Computed values

B3LYP predicts that O3-NaCoO2 (R-3m) (+1% biaxial strain in the (0001) plane) has a calculated direct band gap of 4.210 eV.
r2SCAN meta-GGA gives tetragonal LaOPRe (P4/nmm) a total magnetic moment per atom of 0.00 μB per atom.
PET-OMAD-S (machine-learned potential) gives tetragonal PbS2Zn (P-4m2) a minimum optical phonon frequency ω_min at the Γ point (imaginary modes negative) of 47.26 cm⁻¹.
r2SCAN meta-GGA gives byströmite (magnesium antimonate) a calculated band gap of 2.12 eV. In experiments on it, the optical gap is 4.3 eV (powder, optical).
r2SCAN meta-GGA predicts that tetragonal Au2HgO4 (I41/a) has a calculated density of 11.81 g/cm³, an energy relative to competing phases of -74 meV/atom and a cohesion energy of 2.96 eV/atom.
r2SCAN+rVV10 predicts that orthorhombic Br5Hg3I (Cmc21) has a total magnetic moment per atom of 0.00 μB per atom.
r2SCAN+U gives monoclinic Li2Ni3O8Ru (C2/m) (remark: the magnetic order is undecided) a maximum local moment m_max of 1.45 μB, a magnetic polarization J of 0.17 T, a Fermi-level spin polarization magnitude of 11 % and an E(lowest non-FM order) − E(FM) of -15.3 meV per magnetic atom.
PET-OMAD-S (machine-learned potential) gives rhombohedral AsBInN (R3m) a ΔE_f of -0.13 eV/atom.